Calculated properties

Crystal & Symmetry & Functional & Bulk modulus B [GPa] & measured \\
\hline
tetragonal ordered CaMgGe0.5Si0.5 & No. 99 & r2SCAN & 51 & - \\
rhombohedral Lu2YAlO6 & No. 148 & SevenNet-0 (machine-learned potential) & 132 & - \\
monoclinic V5O12 & No. 5 & r²SCAN+U & 48 & - \\
tetragonal BaYSb & No. 129 & PET-OMat-S (machine-learned potential) & 30 & - \\
portlandite calcium dihydroxide & - & PBEsol, Reuss's bound, as under hydrostatic pressure & 35 & bulk modulus = 31.6 GPa (single crystal, Brillouin scattering) \\
monoclinic Y4Mn3Co3Al2 & No. 12 & r2SCAN & 74 & - \\
hexagonal PbTaSe2 & No. 187 & r2SCAN & 66 & - \\
orthorhombic SrCa5 & No. 59 & r2SCAN & 17 & - \\
rhombohedral In3VO7 & No. 160 & PET-MAD-S 1.6 (machine-learned potential) & 103 & - \\
trigonal Sn2CdS2Se & No. 156 & PET-MAD-S 1.6 (machine-learned potential) & 55 & - \\
rhombohedral Rb2Ba2FeNb3O12 & No. 160 & r²SCAN+U & 125 & - \\
orthorhombic CaPdGa2 & No. 63 & r²SCAN+rVV10 & 75 & - \\